Calculated properties

## La2FeGa10 (I4/mmm)
r2SCAN meta-GGA results
modulus of elasticity in shear: 34.3 GPa
Young's modulus E: 89.8 GPa
Poisson's coefficient ν: 0.31
D_calc: 6.83 g/cm³
bulk modulus: 77.7 GPa
universal anisotropy index A^U: 0.15

## LaCr4Al8 (I4/mmm)
r2SCAN meta-GGA results
modulus of elasticity in shear: 82 GPa
Young's modulus E: 190 GPa

## RbC3O3N7 (Pca21)
r2SCAN meta-GGA results
modulus of elasticity in shear: 7.0 GPa
Young's modulus E: 18.4 GPa
Poisson's coefficient ν: 0.31
D_calc: 2.33 g/cm³
bulk modulus: 16.0 GPa
universal anisotropy index A^U: 0.22

## InCr5Se8 (C2/m)
r2SCAN meta-GGA results
modulus of elasticity in shear: 29.3 GPa
Young's modulus E: 74.0 GPa
Poisson's coefficient ν: 0.26
D_calc: 5.51 g/cm³
bulk modulus: 50.5 GPa
universal anisotropy index A^U: 0.46

## CsAg (Fm-3m)
r2SCAN meta-GGA results
modulus of elasticity in shear: 3 GPa
Young's modulus E: 8 GPa

## NiGe (P6/mmm)
r2SCAN meta-GGA results
modulus of elasticity in shear: 64.4 GPa
Young's modulus E: 169 GPa
Poisson's coefficient ν: 0.31
D_calc: 7.84 g/cm³
bulk modulus: 152 GPa
universal anisotropy index A^U: 0.10

## C22H28N6O8Zn (P-1)
r2SCAN+rVV10 results
modulus of elasticity in shear: 8.2 GPa
Young's modulus E: 22.0 GPa
Poisson's coefficient ν: 0.34
D_calc: 1.71 g/cm³
bulk modulus: 17.1 GPa
universal anisotropy index A^U: 23

## HoTi2Ga4 (I4/mmm)
r2SCAN meta-GGA results
modulus of elasticity in shear: 64 GPa
Young's modulus E: 158 GPa

## C40 VSi2 (P6422)
r2SCAN meta-GGA results
modulus of elasticity in shear: 163 GPa
Young's modulus E: 379 GPa
Poisson's coefficient ν: 0.16
D_calc: 4.75 g/cm³
bulk modulus: 187 GPa
universal anisotropy index A^U: 0.06
measured: shear modulus 142 GPa, Young's modulus 331 GPa, Poisson's ratio 0.158 (single crystal, Hill average of measured single-crystal elastic constants), density 4.66 g/cm³ (X-ray), bulk modulus 167.2 GPa (single crystal, Hill average of measured single-crystal elastic constants)

## YFe2Al2C (P4/mmm)
r2SCAN meta-GGA results
modulus of elasticity in shear: 89.9 GPa
Young's modulus E: 218 GPa
Poisson's coefficient ν: 0.21
D_calc: 5.21 g/cm³
bulk modulus: 125 GPa
universal anisotropy index A^U: 0.06

## KHgAs (P63/mmc)
r2SCAN+rVV10 results
modulus of elasticity in shear: 19.9 GPa
Young's modulus E: 49.3 GPa
Poisson's coefficient ν: 0.24
D_calc: 6.01 g/cm³
bulk modulus: 25.4 GPa
universal anisotropy index A^U: 1.3

## CaLaSn2 (Amm2)
r2SCAN meta-GGA results
modulus of elasticity in shear: 29 GPa
Young's modulus E: 74 GPa